Calculated properties

PBE+D3 predicts that YNiGe3 (Cmmm, No. 65) has a lattice parameter a of 4.063 Å, a lattice parameter b of 21.507 Å and a lattice constant c of 4.039 Å. Experimentally, it has a = 4.054, b = 21.52, c = 4.062 Å (orthorhombic SmNiGe3-type, 300 K, Cmmm setting, powder x-ray diffraction with Si reference, on the paper's own axes).

r2SCAN gives MgHgZn2Se4 (P3m1, No. 156) a heat of formation of -0.8 eV per atom.

r2SCAN+rVV10 gives PuHCl5 (C2/c) an average Pu Bader charge of 2.24 e, an average H Bader charge of 0.42 e and an average Cl Bader charge of -0.53 e.

r2SCAN with HSE06's shift gives a-SiCaOx (Si:Ca = 85:15) (remark: a learned potential made the glass) a calculated Tauc gap of 6.788 eV and an index of refraction (n) for 633 nm light of 1.508.

r2SCAN+rVV10 predicts that a hexagonal Hf (10-11)/cubic TiC (100) stack has a work of interfacial separation of 3.90 J/m², a smallest cross-interface atomic separation of 2.21 Å and a Φ(Hf) − Φ(TiC) of -0.670 eV.

r2SCAN+U shifted to the HSE06 gap predicts that NiTa2O6 (Pbcn, No. 60) has a refractive index along the a axis at 589 nm of 2.21, a refractive index at 589 nm for light polarized along b of 2.17 and a RI at 589 nm (along c) of 2.23.

r2SCAN+rVV10 predicts that Y4InS2 (Cmcm, No. 63) has a C11 of 126 GPa, a C12 of 63.8 GPa, a C13 of 43.0 GPa, a C22 of 110 GPa, a C23 of 57.7 GPa and a C33 of 137 GPa.

HSE06 + SOC gives conduction electrons in Cs2PtC2 (P-3m1, No. 164) a Seebeck coefficient S at T = 600 K and doping concentration 1e+18 cm⁻³ of -557 μV/K, a Seebeck coefficient S at T = 600 K and doping concentration 1e+19 cm⁻³ of -363 μV/K, a Seebeck coefficient S at T = 600 K and doping concentration 1e+20 cm⁻³ of -203 μV/K and a Seebeck coefficient S at T = 600 K and doping concentration 1e+21 cm⁻³ of -93 μV/K.

r2SCAN with HSE06 band edges gives a F substitutional on O (F_{O}) in BaLa2O4 (Fd-3m, No. 227) (in the growth that favours it most) a defect formation energy at mid-gap of -0.95 eV.

r2SCAN with HSE06 band edges gives a Zn3W/a-ZrO2 gate stack (remark: a learned potential made the glass; doubtful) a p-type barrier height of 4.018 eV.

r2SCAN+rVV10 gives Na3Tl2TaSe6 (C2/m, No. 12) a thallium 6s occupation number per atom of 1.5, an occupied Tl 6s band center relative to the Fermi level of -5.29 eV, a thallium 6p occupation number per atom of 1.3, a tantalum 5d occupation number per atom of 3.6, a selenium 4p occupation number per atom of 4.7 and an occupied Se 4p band center relative to the Fermi level of -2.51 eV.

r2SCAN predicts that Ti5Nb2Mo2 (C2/m, No. 12) has a Ti 3d PDOS at EF (states/eV/Ti atom) of 1.34, a Nb 4d PDOS at EF (states/eV/Nb atom) of 0.89 and a Mo 4d PDOS at EF (states/eV/Mo atom) of 0.63.

r2SCAN+rVV10 shifted to the HSE06 gap predicts that CdAlAsSe (R3m) has a calculated excess of the optical onset over the energy gap of 0.07 eV, an optical absorption edge at 10 μm⁻¹ (direct transitions only) of 3.29 eV, an absorption coefficient at 589 nm from direct transitions of 1.1 per μm and an ideal PCE at 0.5 μm absorber thickness (direct transitions only) of 19.6 %.

PBEsol predicts that SiO2 (P6_222, No. 180) (+1.6% uniaxial strain along [0001], other dimensions held) has an electron effective mass of 0.53 m₀. Experiment gives SiO2 (amorphous) an electron mass of 0.5 m_e (film, tunnelling effective mass, thermally grown thin oxide, Fowler-Nordheim tunnelling).

HSE06 predicts that HAs3O8 (P1) has a calculated band gap Eg of 4.5 eV.

r2SCAN predicts that α-BaTi(PO4)2 has a heat of formation of -3.0 eV per atom.

r2SCAN+U predicts that MnPtAsO6 (C2/c, No. 15) (at 600 K) has a cutoff frequency for 50% of the phonon heat transport of 80 1/cm and a cutoff frequency for 90% of the phonon heat transport of 189 1/cm.

r2SCAN gives K2Na3TlO4 (Pnnm, No. 58) an electron effective mass along c of 0.41 m₀, an electron effective mass along [010] of 0.45 m₀ and an a-axis electron effective mass of 0.46 m₀.

HSE06 + SOC predicts that CuGaSnSe4 (I-4) has an intrinsic thermopower at 900 K with a scattering rate proportional to the density of states of -719 μV/K.

r2SCAN+rVV10 predicts that Ga4SnSb2Te (I-42m) (at 300 K) has a lattice heat conductivity of 14 W/m·K, an isotopically pure lattice thermal conductivity of 15 W/m·K, a lattice thermal conductivity at a grain size of 100 nm of 5.8 W/m·K, a lattice heat diffusivity of 10 mm²/s, a CV per unit volume of 1.37 MJ/(m³ K) and a heat-capacity-weighted phonon–phonon linewidth in per cent of frequency of 0.74.

r2SCAN predicts that FeCoPt2 (P4/mmm, No. 123) has a R at λ = 450 nm of 64 %, a R at λ = 550 nm of 62 %, a R at λ = 633 nm of 61 % and a R at λ = 650 nm of 61 %.

PBEsol predicts that TiMo2Ir (F-43m, No. 216) (on the lattice of TiMo2Al) has an electronic density of states near the Fermi level (within about 0.2 eV) of 0.842 states/eV per atom, a mean carrier speed at the Fermi energy of 3.234 10⁵ m/s, an isotropically averaged Drude plasma energy of 4.128 eV and a direction-averaged resistivity scaling figure of merit (ρ0λ) of 11.14 10⁻¹⁶ Ω m².

r2SCAN predicts that La2Ni3ZnSn4 (P-4m2, No. 115) has a wavelength of the reflectance dip of 400 nm and a R_min at the reflectivity dip of 42 %.

r2SCAN+rVV10 gives Sb2CNS3F11 (P-1, No. 2) a nearest-neighbour bond length d(C–N) of 1.29 Å, a nearest-neighbour bond length d(N–S) of 1.59 Å, a nearest-neighbour bond length d(C–S) of 1.76 Å, a nearest-neighbour bond length d(Sb–F) of 1.87 Å and a smallest sulfur–sulfur separation d_min of 2.03 Å.

vdW-DF gives ZrSi2C3 (Imm2, No. 44) (-3% uniaxial strain along [010]) an energy relative to the unstrained structure of 7.737 meV per atom and a uniaxial stress (tension positive) of -6.513 GPa.

HSE06+D3 predicts that BeZnPo2 (I-42d) has a heat of formation of -0.2 eV per atom.

Boltzmann equation in r2SCAN gives HfTiO4 (P-1, No. 2) a Wigner coherence term as a fraction of the total lattice thermal conductivity at 300 K (r2SCAN, Boltzmann transport) of 8.00 %, a max/min LTC anisotropy at 300 K (DFT-r2SCAN + BTE) of 1.57, a lattice thermal conductivity along the least conductive direction at 300 K (r2SCAN) of 3.97 W/m·K, an average phonon linewidth-to-frequency ratio at 300 K from the Boltzmann transport equation with r2SCAN of 2.30 % and a mean κ_lat at T = 300 K obtained by solving the phonon Boltzmann equation with r2SCAN force constants of 5.40 W/m·K.

r2SCAN gives La8RhAg2 (C2/m, No. 12) a shear modulus of elasticity of 11.0 GPa, a Young's modulus E of 29.8 GPa, a ν of 0.36, a mass per unit volume of 6.84 g/cm3, a bulk modulus of 33.6 GPa and a universal anisotropic index of 1.7.

r2SCAN+rVV10 gives Ra4PoI5 (Immm, No. 71) an average Ra Bader charge of 1.42 e, an average Po Bader charge of -1.52 e and an average I Bader charge of -0.83 e.

r2SCAN gives Fe2Co2Ni2GaAl (P-4m2, No. 115) a g(EF) of 0.46 per eV per atom.

r2SCAN gives MgPd2Ag (P4/mmm, No. 123) an ε″ (interband, 0.5 eV) of 21, an ε″ (interband, 0.75 eV) of 11, an ε″ (interband, 1 eV) of 10, an ε″ (interband, 1.25 eV) of 10, an ε″ (interband, 1.5 eV) of 15 and an ε″ (interband, 2 eV) of 18.

r2SCAN predicts that Pd5Pt4Zn4 (I4/m, No. 87) has a cell volume per atom of 14 Å³ per atom.